Calculated properties

Calculations on GaAlAsBi in No. 156 with DFT (PBEsol) yield an entropy at 298.15 K of 147.96 J/(mol K).
With r2SCAN meta-GGA, we obtain for trigonal BaSi2 (under 2 GPa) an entropy at 298.15 K of 92.43 J/(mol K).
Calculations on PbSn2Se3 in P-3m1 with PET-OMAD-S (machine-learned potential) yield an entropy at 298.15 K of 300.78 J/(mol K).
With r2SCAN meta-GGA, we obtain for SrN2 in I4/mmm an entropy at 298.15 K of 71.85 J/(mol K).
With DFT (PBEsol), we obtain for ordered SrS0.5Se0.5 in No. 166 an entropy at 298.15 K of 74.52 J/(mol K).
Experiment gives TiAl3 (γ, I4/mmm) a standard entropy of 94.6 J/(mol K) (298 K). Calculations on TiAl3 in P63/mmc with PET-OMAD-S (machine-learned potential) yield an entropy at 298.15 K of 93.48 J/(mol K).
Calculations on Y2O2Te in No. 139 with r2SCAN meta-GGA yield an entropy at 298.15 K of 138.50 J/(mol K).
When SiO2 (P42/mnm) is measured, the standard entropy is 24 J/(mol K) (polycrystal, 298.15 K, thermal relaxation calorimetry). With r2SCAN meta-GGA, we obtain for stishovite (SiO2) an entropy at 298.15 K of 23.802 J/(mol K).
Calculations on Ca2MgNBi in No. 123 with r2SCAN meta-GGA yield an entropy at 298.15 K of 150.65 J/(mol K).
Calculations on TaAl3 in No. 123 with r2SCAN meta-GGA yield an entropy at 298.15 K of 110.40 J/(mol K).
With DFT (PBEsol), we obtain for Al3AsSb2 in No. 156 an entropy at 298.15 K of 190.68 J/(mol K).
Calculations on MoRh in No. 123 with r2SCAN meta-GGA yield an entropy at 298.15 K of 63.46 J/(mol K).
Calculations on BaBe2N2 in No. 140 with PET-OMAD-S (machine-learned potential) yield an entropy at 298.15 K of 88.55 J/(mol K).
With PET-OMAD-S (machine-learned potential), we obtain for MoGeSi in No. 107 an entropy at 298.15 K of 73.68 J/(mol K).
Calculations on GaB2NAs2 in P3m1 with PET-OMAD-S (machine-learned potential) yield an entropy at 298.15 K of 103.56 J/(mol K).
Calculations on ordered Hf0.5Ti0.5C in No. 123 with PET-OMAD-S (machine-learned potential) yield an entropy at 298.15 K of 34.66 J/(mol K).
Measurements on ZnSe (cubic, F-43m) at ambient pressure find a standard entropy of 71.1 J/(mol K) (298 K). With PET-OMAD-S (machine-learned potential), we obtain for wurtzite ZnSe (under 3 GPa) an entropy at 298.15 K of 71.52 J/(mol K).
Calculations on 2H delafossite AgAlO2 with PET-OMAD-S (machine-learned potential) yield an entropy at 298.15 K of 73.00 J/(mol K).
Calculations on BiSO in No. 139 with PET-OMAD-S (machine-learned potential) yield an entropy at 298.15 K of 93.21 J/(mol K).
Calculations on ordered Sc0.5Al0.5N in No. 166 with PET-OMAD-S (machine-learned potential) yield an entropy at 298.15 K of 26.54 J/(mol K).
Calculations on ZrNiSi4 in R-3m with PET-OMAD-S (machine-learned potential) yield an entropy at 298.15 K of 135.36 J/(mol K).
Measurements on PbTe (altaite, Fm-3m) find a standard entropy of 26.26 cal/(mol K) (298 K). Calculations on PbTe in No. 194 with DFT (PBEsol) yield an entropy at 298.15 K of 110.66 J/(mol K).
With r2SCAN meta-GGA, we obtain for MoSi in P4/nmm an entropy at 298.15 K of 43.78 J/(mol K).
With PET-OMAD-S (machine-learned potential), we obtain for CaHgO2 in No. 166 an entropy at 298.15 K of 107.28 J/(mol K).
With r2SCAN meta-GGA, we obtain for WMoRh2 in P4/mmm an entropy at 298.15 K of 130.80 J/(mol K).
With DFT (PBEsol), we obtain for WIr in No. 123 an entropy at 298.15 K of 70.88 J/(mol K).
Calculations on AuAlS2 in No. 166 with r2SCAN meta-GGA yield an entropy at 298.15 K of 114.92 J/(mol K).
With PET-OMAD-S (machine-learned potential), we obtain for ordered Si0.5Ge0.25Sn0.25 in No. 115 an entropy at 298.15 K of 29.25 J/(mol K).
With r2SCAN meta-GGA, we obtain for MgLaAuP2 in No. 156 an entropy at 298.15 K of 171.45 J/(mol K).
With DFT (PBEsol), we obtain for CaSb in No. 194 an entropy at 298.15 K of 82.04 J/(mol K).
With PET-OMAD-S (machine-learned potential), we obtain for CaZrP2 in No. 166 an entropy at 298.15 K of 106.80 J/(mol K).
With r2SCAN meta-GGA, we obtain for SrCa2S3 in P-3m1 an entropy at 298.15 K of 178.80 J/(mol K).